Simulation summary

| Formula | Space group | Case | experiment | Functional | Remark | Result |
|---|---|---|---|---|---|---|
| CoC2O4·2H2O | C2/c | (001) surface, ending in 2 O over CH2, pattern: 1 of 2 that end so | - | r2SCAN+U+rVV10 | - | vertical relaxation of surface oxygen (negative towards the centre of the slab) 0.03 Å |
| Pb6O4(BO3)(NO3) | Pmmn | - | - | r2SCAN+rVV10 | - | E_f -1.34 eV per atom |
| CaMo2O5(SeO3)2 | P-1 | - | - | r2SCAN+rVV10 | - | atomic volume 13.9 Å^3/atom |
| Cu3Nb2O8 | P-1 | - | - | r²SCAN | - | average Bader volume of Cu 9.7 Å^3; average Bader volume of Nb 9.4 Å^3; average Bader volume of O 12.7 Å^3 |
| Cu2MgSiS4 | Pc | - | - | PET-OMat-S (machine-learned potential) | without LO-TO splitting | highest phonon wavenumber at q = 0 (without LO–TO splitting) 496 cm^-1 |
| SrCuO6I | P-31c | ε_biax = -2% in the (0001) plane | - | PET-OMat-S (machine-learned potential) | - | atomic volume 13.8 Å^3/atom |
| NiIr2 | C2/m | - | - | r²SCAN | - | nickel 3d occupation number per atom 8.8; Ni 3d-band center vs. E_F (occupied states) -2.04 eV; iridium 5d occupation number per atom 7.9; Ir 5d-band center vs. E_F (occupied states) -4.04 eV |
| delta′-niobium nitride | - | shear strain of +1.12% between the [0001] and [1-100] directions | - | r2SCAN-L | - | near-Fermi-level density of states (DOS, window half-width ≈ 0.2 eV) 0.193 states/eV per atom; avg. Fermi velocity v_F 4.229 10⁵ m/s; E(ε) − E(0) 0.847 meV/atom; σ_shear 2.251 GPa |
| melt-quenched amorphous Ge0.19Sb0.17Se0.64 | - | - | - | r2SCAN+rVV10 | a learned potential made the glass | density ρ 4.55 g/cc |
| bcc antimony | - | - | - | r2SCAN+rVV10 | - | nearest-neighbour Sb–Sb distance 3.25 Å |
| HZO | Pc | magnesium–silicon complex (Mg_{Hf}–Si_{Hf}), ordered alloy structure | - | HSE | some electrons of Mg_Hf–Si_Hf(-4) may be the host's own; Mg_Hf–Si_Hf(-4) may not be converged; some electrons of Si_Hf(-2) may be the host's own | E_bind for Fermi level at the conduction band minimum (energy cost of separating the pair) -0.05 eV |
| Ba12SrAu7 | R-3 | - | - | r²SCAN | - | Ba 5d PDOS at E_F (states/eV/Ba atom) 0.82; Sr 4d PDOS at E_F (states/eV/Sr atom) 0.38; Au 5d PDOS at E_F (states/eV/Au atom) 0.023 |
| Ba2MgPd4Sb3 | P-4m2 | - | - | r²SCAN | - | spectral width of the hyperbolic regime 0.00 eV; ⟨ε_2^inter⟩ (800–2500 nm) 24 |
| HoCuS2 | Pnma | - | - | r²SCAN | - | shear elastic modulus 33.9 GPa; modulus of elasticity 89.0 GPa; negative ratio of transverse to axial strain 0.31; density ρ 5.96 g/cc; inverse volume compressibility 79.6 GPa; universal anisotropy index A^U 0.34 |
| ferroelectric LiNbO3 | R3c | - | smallest direct gap = 4.12 eV (optical absorption) | evGW@r2SCAN | - | calculated smallest valence-to-conduction band gap at the same k-point 6.025 eV |
| ScNiRh2 | P4/mmm | - | - | r²SCAN | - | Sc 3d PDOS at E_F (states/eV/Sc atom) 0.43; Ni 3d PDOS at E_F (states/eV/Ni atom) 0.94; Rh 4d PDOS at E_F (states/eV/Rh atom) 0.96 |
| Cu2InO4 (101) surface | I4_1/a | outermost layer O, subsurface InO, from the bulk band edges | - | HSE | - | valence band maximum below the vacuum level 6.97 eV |
| monoclinic hafnia | P2_1/c | carbon–hydrogen complex (C_{O}–H_{i}) | - | r²SCAN | C_O–H_i(+5) may not be converged | transition level ε(5+/3+) measured from the VBM 1.20 eV |
| Hg2OCl | C2/c | - | - | r²SCAN | - | mean vibrational wavenumber of the Hg sublattice 85 cm^-1; mean vibrational wavenumber of the O sublattice 388 cm^-1; mean vibrational wavenumber of the Cl sublattice 139 cm^-1 |
| Sr3AlSb3 | Pnma | - | Sr3AlSb3 (Cmce): band gap = 0.7 eV | r2SCAN with spin–orbit coupling | - | r2SCAN band gap with spin-orbit coupling 0.42 eV |
| Ca3GeO | Imma | - | optical gap = 0.8 eV (from a Tauc plot for a direct gap, at room temperature, by diffuse reflectance, on a pressed powder) | HSE03 | - | calculated smallest valence-to-conduction band gap at the same k-point 0.487 eV |
| CdHg3S4 | R3m | uniaxial strain ε = +2.4% along [11-20] | - | HSE | - | calculated smallest valence-to-conduction band gap at the same k-point 0.634 eV |
| BiMg2AlO6 | R3 | - | - | r²SCAN | - | density of states effective mass for electrons 0.45 m0; conduction-band effective DOS at 300 K 7.7e+18 cm^-3; hole effective mass 4.1 m0; density-of-states mass m_d* for holes 10 m0; valence-band effective DOS at 300 K 8.3e+20 cm^-3; energy spacing of the two uppermost valence bands 0.00 eV |
| Hf6ZnSb2 | P-62m | - | - | r²SCAN | - | (ρλ)_max (worst transport axis) 68.0 ×10⁻¹⁶ Ω m² |
| melt-quenched amorphous Hf0.52Zr0.24Ta0.15Al0.09O2.03 | - | - | - | r²SCAN | a learned potential made the glass | ε_s 20.393 |
| HfCuSi2 | P4/nmm | - | - | r²SCAN | - | phonon cutoff frequency 382 cm^-1; average phonon frequency ⟨ω⟩ 223 cm^-1; Debye temp. (from avg. phonon frequency) 427 K; max. phononic bandgap width 24 cm^-1; zero-point energy 41.4 meV/atom; specific heat capacity at constant volume c_V (T = 298 K) 0.300 J g⁻¹ K⁻¹ |
| KNa2AuS2 | Pnnm | - | - | GGA-PBEsol | - | density ρ 3.450 g/cc; mean nearest-neighbour (NN) spacing 2.572 Å; a 6.794 Å; lattice constant b 10.69 Å; cell parameter along the c axis 4.588 Å; average S-site bond length (4 nearest neighbors) 2.593 Å |
| AgAuBr2Cl2 | P-1 | - | - | r2SCAN+D3(BJ) | - | electron effective mass 0.94 m0 |
| KPdU2S4 | Cmcm | - | - | HSE | - | calculated band-gap energy 0.55 eV |
| Ba2V3F10 | C2/m | - | - | r2SCAN+U shifted to the HSE06 gap | - | n (λ = 589 nm, E nearly ⊥ ab) 1.59; n (λ = 589 nm, E at 17° to a) 1.60; index of refraction at 15° to the b-axis for a wavelength of 589 nm 1.60 |
| barium hexafluoroarsenate | P1 | substitutional germanium on the arsenic site (Ge_{As}), site 1a: 0.9 0.67 0.74 | - | r2SCAN+rVV10 with HSE06 band edges | further charges may be stable | PL FWHM (300 K, electron capture, initial charge 0) 1.02 eV |
| BaAu5Ga2 | Immm | - | - | r²SCAN | - | gallium 4p occupation number per atom 2.5; Ga 4p-band center vs. E_F (occupied states) -3.34 eV |